compound & symmetry & case & functional & remark & result & observed \\
\hline
Mg$_2$Ir$_3$PdSi$_4$ & P$\bar{4}$m2, no. 115 & - & r²SCAN & - & nearest neighbours (Ir–Si) 2.35 Å; nearest neighbours (Pd–Si) 2.40 Å; nearest neighbours (Mg–Ir) 2.99 Å & - \\
SrRhAs & P63/mmc & - & rSCAN & - & density of states within about 0.2 eV of the Fermi level 0.916 states/eV per atom & - \\
Na$_4$Ti$_5$O$_{12}$ & C2/m, no. 12 & n-type carriers & r²SCAN+SOC & The electrons are so heavy that they may hop rather than move in bands, which the calculation assumes & Seebeck coefficient at 600 K (doping 1e+18 per cm³) -804 μV/K; Seebeck coefficient at 600 K (doping 1e+19 per cm³) -605 μV/K; Seebeck coefficient at 600 K (doping 1e+20 per cm³) -407 μV/K; Seebeck coefficient at 600 K (doping 1e+21 per cm³) -211 μV/K & - \\
(100)-oriented B1 YBi surface & - & - & r²SCAN & - & work function 3.95 eV & - \\
C$_{20}$Cl$_{14}$N$_4$ & P$\bar{1}$, no. 2 & at 3 GPa & HSE06+D3 & - & lattice constant a 7.525 Å; lattice constant b 8.103 Å; lattice constant c 10.25 Å; density 2.313 g/cm³; mean distance to the nearest neighbour 1.481 Å & - \\
Mo$_4$SiCN$_2$ & Pmm2, no. 25 & - & GGA-PBEsol & - & bulk modulus 312 GPa & - \\
bixbyite In2O3 & Ia-3 & Mo on In's site next to a vacancy of In & PBE0 & at or just beyond a band edge in HSE06 & transition level above valence band (0/-1) 2.99 eV; transition level below conduction band (0/-1) 0.31 eV & - \\
pyrochlore Yb$_2$Ti$_2$O$_7$ & - & - & SCAN & - & spin moment of Yb 0.89 μB & ordered moment 0.95 μB (for Yb, at 0.06 K, by neutron diffraction, on a powder) \\
NiAu & P4/nmm, no. 129 & - & GGA-PBEsol & - & lowest optical phonon at the zone centre (negative if imaginary) 77.20 cm⁻¹ & - \\
IrF$_4$ & Cmce, no. 64 & - & r²SCAN+rVV10 & - & electron mass within layers 11 m_e; electron density of states mass 5.9 m_e; effective density of conduction states at 300 K 3.6e+20 per cm³; distance to the next conduction band of its spin 0.02 eV; distance to the conduction bottom of the other spin 0.69 eV; hole mass 10 m_e & - \\
BaNd$_2$PtO$_5$ & P4/mbm, no. 127 & - & r²SCAN & - & electronic permittivity 5.22; ionic permittivity 18.8; refractive index 2.28; birefringence 0.079; reflectance below the gap 0.153; electronic polarisability 19.0 Å³ per formula unit & - \\
Ba$_2$Ag & I4/mmm, no. 139 & - & GGA-PBEsol & - & elastic constant C13 9.30 GPa; elastic constant C33 26.93 GPa; elastic constant C44 9.31 GPa; Drude plasma energy (mean over directions) 3.391 eV; Drude plasma energy (in the basal plane) 3.530 eV; Drude plasma energy (along c) 3.094 eV & - \\
(100)-oriented Cd$_2$HgS$_2$Te surface & I$\bar{4}$m2, no. 119 & 10.8 Å film & HSE & - & surface energy 0.24 J/m2 & - \\
Sn3PbO8 & Pm & - & r²SCAN & - & onset of strong absorption (10 per μm) 2.685 eV; reflectance at 589 nm 17.80 %; refractive index at 589 nm 2.435; refractive index at 193 nm 1.937; extinction coefficient at 193 nm 0.674 & - \\
2H-MoS2 & P63/mmc & N on S's site & HSE & - & transition level above valence band (0/-1) 0.28 eV; transition level below conduction band (0/-1) 1.16 eV & - \\
CaGaO(BO$_3$) & Ccc2, no. 37 & - & r²SCAN & - & strongest Raman line 645 cm-1; strongest Raman line percent of area 21; strongest Raman line efficiency 24 ×10⁻⁹ per cm per sr; total Raman efficiency 120 ×10⁻⁹ per cm per sr; mean electronic permittivity 2.71 & - \\